Computed values

Compound, Symmetry, Theory, Remark, Result, measured
Zn₂ZrSc, P4/mmm, r²SCAN, -, energy above hull (E_hull) 7 meV/atom; energy of cohesion 3.52 eV atom⁻¹; total density of states (TDOS) at E_F 0.61 per eV per atom; unrenormalized Sommerfeld coefficient γ_0 5.80 mJ/(mol K²); density 6.03 g/cc, -
V₂TaGe₆, C222, r²SCAN, -, energy above hull (E_hull) 92 meV/atom; energy of cohesion 4.65 eV atom⁻¹; total density of states (TDOS) at E_F 0.38 per eV per atom; unrenormalized Sommerfeld coefficient γ_0 8.01 mJ/(mol K²); density 8.82 g/cc; heat of formation with spin-orbit effects included -0.140 eV atom⁻¹, -
SnCdLi₂, Fm-3m, r²SCAN, -, energy above hull (E_hull) 39 meV/atom; energy of cohesion 2.19 eV atom⁻¹; total density of states (TDOS) at E_F 0.30 per eV per atom; unrenormalized Sommerfeld coefficient γ_0 2.80 mJ/(mol K²); density 5.47 g/cc; heat of formation with spin-orbit effects included -0.324 eV atom⁻¹, -
SnPd₅Sc₂, Pbam, r²SCAN, -, energy above hull (E_hull) 47 meV/atom; energy of cohesion 4.81 eV atom⁻¹; total density of states (TDOS) at E_F 0.60 per eV per atom; unrenormalized Sommerfeld coefficient γ_0 11.28 mJ/(mol K²); density 9.22 g/cc; heat of formation with spin-orbit effects included -0.826 eV atom⁻¹, -
ZnSr₂Ge₃, P6₃/mmc, r²SCAN, -, energy above hull (E_hull) 3 meV/atom; energy of cohesion 3.38 eV atom⁻¹; total density of states (TDOS) at E_F 0.09 per eV per atom; unrenormalized Sommerfeld coefficient γ_0 1.32 mJ/(mol K²); density 5.11 g/cc, -
YGa4, P21/m, r²SCAN, -, energy above hull (E_hull) 2 meV/atom; energy of cohesion 3.57 eV atom⁻¹; total density of states (TDOS) at E_F 0.23 per eV per atom; unrenormalized Sommerfeld coefficient γ_0 2.75 mJ/(mol K²); density 6.23 g/cc, -
DyPo, Fm-3m, r²SCAN+rVV10, 4f levels left out, energy above hull (E_hull) 74 meV/atom; total density of states (TDOS) at E_F 0.63 per eV per atom; unrenormalized Sommerfeld coefficient γ_0 2.98 mJ/(mol K²); density 10.02 g/cc; heat of formation with spin-orbit effects included -1.007 eV atom⁻¹, -
GaZnScLa, F-43m, r²SCAN, -, energy above hull (E_hull) 89 meV/atom; energy of cohesion 3.53 eV atom⁻¹; total density of states (TDOS) at E_F 0.76 per eV per atom; unrenormalized Sommerfeld coefficient γ_0 7.12 mJ/(mol K²); density 5.81 g/cc, -
Ir₃Mn, Pmmn, r²SCAN, -, energy above hull (E_hull) 58 meV/atom; energy of cohesion 6.34 eV atom⁻¹; total density of states (TDOS) at E_F 1.02 per eV per atom; unrenormalized Sommerfeld coefficient γ_0 9.68 mJ/(mol K²); density 18.84 g/cc; heat of formation with spin-orbit effects included -0.200 eV atom⁻¹, -
Ti15NbO32, P-4m2, r²SCAN+U, -, energy above hull (E_hull) 0.0 meV/atom; total density of states (TDOS) at E_F 0.10 per eV per atom; unrenormalized Sommerfeld coefficient γ_0 11.0 mJ/(mol K²); density 3.96 g/cc, -
Co₅La₁₂S, C2/m, r²SCAN+rVV10, -, energy above hull (E_hull) 125 meV/atom; energy of cohesion 4.56 eV atom⁻¹; total density of states (TDOS) at E_F 0.73 per eV per atom; unrenormalized Sommerfeld coefficient γ_0 31.0 mJ/(mol K²); density 6.14 g/cc, -
TaTiC, P3m1, r²SCAN, -, energy above hull (E_hull) 51 meV/atom; energy of cohesion 7.44 eV atom⁻¹; total density of states (TDOS) at E_F 0.65 per eV per atom; unrenormalized Sommerfeld coefficient γ_0 4.62 mJ/(mol K²); density 9.93 g/cc; heat of formation with spin-orbit effects included -0.689 eV atom⁻¹, -
V₄SiAs₂, I4/mcm, r²SCAN, -, energy above hull (E_hull) 45 meV/atom; energy of cohesion 4.75 eV atom⁻¹; total density of states (TDOS) at E_F 0.60 per eV per atom; unrenormalized Sommerfeld coefficient γ_0 9.87 mJ/(mol K²); density 6.15 g/cc, -
Sc₃Mg₄Si₈O₂₄, P2, r²SCAN, -, energy above hull (E_hull) 79 meV/atom; energy of cohesion 6.32 eV atom⁻¹; total density of states (TDOS) at E_F 0.19 per eV per atom; unrenormalized Sommerfeld coefficient γ_0 17.2 mJ/(mol K²); density 3.13 g/cc, -
Zn₄VTi₅, P4/mmm, r²SCAN, -, energy above hull (E_hull) 16 meV/atom; energy of cohesion 3.60 eV atom⁻¹; total density of states (TDOS) at E_F 0.42 per eV per atom; unrenormalized Sommerfeld coefficient γ_0 9.9 mJ/(mol K²); density 5.95 g/cc, -
Cu₂SrSb₂, C2/m, r²SCAN, -, energy above hull (E_hull) 7 meV/atom; energy of cohesion 3.43 eV atom⁻¹; total density of states (TDOS) at E_F 0.15 per eV per atom; unrenormalized Sommerfeld coefficient γ_0 1.85 mJ/(mol K²); density 6.70 g/cc; heat of formation with spin-orbit effects included -0.494 eV atom⁻¹, "Cu2SrSb2 (P4/nmm): Sommerfeld coefficient = 3.9 mJ/(mol K²) (below 3.5 K, by relaxation calorimetry, on a single crystal)"
Pd₆RhNb₂, C2/m, r²SCAN, -, energy above hull (E_hull) 54 meV/atom; energy of cohesion 5.15 eV atom⁻¹; total density of states (TDOS) at E_F 0.58 per eV per atom; unrenormalized Sommerfeld coefficient γ_0 12.42 mJ/(mol K²); density 11.24 g/cc, -
Sr6Ag16N, Im-3m, r²SCAN, -, energy above hull (E_hull) 0.0 meV/atom; energy of cohesion 2.96 eV atom⁻¹; total density of states (TDOS) at E_F 0.30 per eV per atom; unrenormalized Sommerfeld coefficient γ_0 16.3 mJ/(mol K²); density 7.42 g/cc, -
Zn₃Cu₂Ti, P6₃/mmc, r²SCAN, -, energy above hull (E_hull) 65 meV/atom; energy of cohesion 2.94 eV atom⁻¹; total density of states (TDOS) at E_F 0.42 per eV per atom; unrenormalized Sommerfeld coefficient γ_0 5.88 mJ/(mol K²); density 7.53 g/cc, -
Sn₃Mg₅Ba₂, Ibam, r²SCAN, -, energy above hull (E_hull) 41 meV/atom; energy of cohesion 2.70 eV atom⁻¹; total density of states (TDOS) at E_F 0.25 per eV per atom; unrenormalized Sommerfeld coefficient γ_0 5.8 mJ/(mol K²); density 4.20 g/cc; heat of formation with spin-orbit effects included -0.461 eV atom⁻¹, -
InRh₂Ca₂, P4/mbm, r²SCAN, -, energy above hull (E_hull) 20 meV/atom; energy of cohesion 4.04 eV atom⁻¹; total density of states (TDOS) at E_F 0.32 per eV per atom; unrenormalized Sommerfeld coefficient γ_0 3.75 mJ/(mol K²); density 6.19 g/cc, -
Al₁₃Au₉Y₄, P-6m2, r²SCAN, -, energy above hull (E_hull) 0.0 meV/atom; energy of cohesion 4.32 eV atom⁻¹; total density of states (TDOS) at E_F 0.35 per eV per atom; unrenormalized Sommerfeld coefficient γ_0 21.3 mJ/(mol K²); density 8.49 g/cc; heat of formation with spin-orbit effects included -0.746 eV atom⁻¹, -
Np₂Ra₃N₆, I4/mmm, r²SCAN, -, energy above hull (E_hull) 36 meV/atom; energy of cohesion 4.79 eV atom⁻¹; total density of states (TDOS) at E_F 0.56 per eV per atom; unrenormalized Sommerfeld coefficient γ_0 14.4 mJ/(mol K²); density 9.46 g/cc; heat of formation with spin-orbit effects included -1.039 eV atom⁻¹, -
Bi₃PdSr₂, Pmm2, r²SCAN+rVV10, -, energy above hull (E_hull) 116 meV/atom; energy of cohesion 3.34 eV atom⁻¹; total density of states (TDOS) at E_F 0.29 per eV per atom; unrenormalized Sommerfeld coefficient γ_0 4.14 mJ/(mol K²); density 7.74 g/cc; heat of formation with spin-orbit effects included -0.672 eV atom⁻¹, -
GaCrTaC, P6₃mc, r²SCAN, -, energy above hull (E_hull) 93 meV/atom; energy of cohesion 5.79 eV atom⁻¹; total density of states (TDOS) at E_F 0.33 per eV per atom; unrenormalized Sommerfeld coefficient γ_0 3.16 mJ/(mol K²); density 9.90 g/cc; heat of formation with spin-orbit effects included -0.316 eV atom⁻¹, -
NiFe₁₅, Pm-3m, r²SCAN, -, energy above hull (E_hull) 0.0 meV/atom; energy of cohesion 4.69 eV atom⁻¹; total density of states (TDOS) at E_F 0.60 per eV per atom; unrenormalized Sommerfeld coefficient γ_0 22.6 mJ/(mol K²); density 8.00 g/cc, -
Pt₅Y₃, Cmcm, r²SCAN, -, energy above hull (E_hull) 9 meV/atom; energy of cohesion 6.34 eV atom⁻¹; total density of states (TDOS) at E_F 0.35 per eV per atom; unrenormalized Sommerfeld coefficient γ_0 6.56 mJ/(mol K²); density 13.1 g/cc; heat of formation with spin-orbit effects included -1.194 eV atom⁻¹, -
Pd₁₄YSb, P4/mmm, r²SCAN, -, energy above hull (E_hull) 27 meV/atom; energy of cohesion 4.32 eV atom⁻¹; total density of states (TDOS) at E_F 0.99 per eV per atom; unrenormalized Sommerfeld coefficient γ_0 37.1 mJ/(mol K²); density 11.2 g/cc; heat of formation with spin-orbit effects included -0.315 eV atom⁻¹, -
InCo₃Ti₂, P4/mmm, r²SCAN, -, energy above hull (E_hull) 35 meV/atom; energy of cohesion 4.62 eV atom⁻¹; total density of states (TDOS) at E_F 0.34 per eV per atom; unrenormalized Sommerfeld coefficient γ_0 4.80 mJ/(mol K²); density 7.69 g/cc, -
Ag2CuSn, P4/mmm, r²SCAN, -, energy above hull (E_hull) 115 meV/atom; energy of cohesion 3.11 eV atom⁻¹; total density of states (TDOS) at E_F 0.30 per eV per atom; unrenormalized Sommerfeld coefficient γ_0 2.80 mJ/(mol K²); density 9.54 g/cc; heat of formation with spin-orbit effects included 0.117 eV atom⁻¹, -
ScHfGa2, Amm2, r²SCAN, -, energy above hull (E_hull) 24 meV/atom; energy of cohesion 4.64 eV atom⁻¹; total density of states (TDOS) at E_F 0.61 per eV per atom; unrenormalized Sommerfeld coefficient γ_0 5.72 mJ/(mol K²); density 7.89 g/cc; heat of formation with spin-orbit effects included -0.619 eV atom⁻¹, -
Au₆Pd₂Sc, C2/m, r²SCAN, -, energy above hull (E_hull) 5 meV/atom; energy of cohesion 4.04 eV atom⁻¹; total density of states (TDOS) at E_F 0.29 per eV per atom; unrenormalized Sommerfeld coefficient γ_0 6.21 mJ/(mol K²); density 15.58 g/cc; heat of formation with spin-orbit effects included -0.404 eV atom⁻¹, -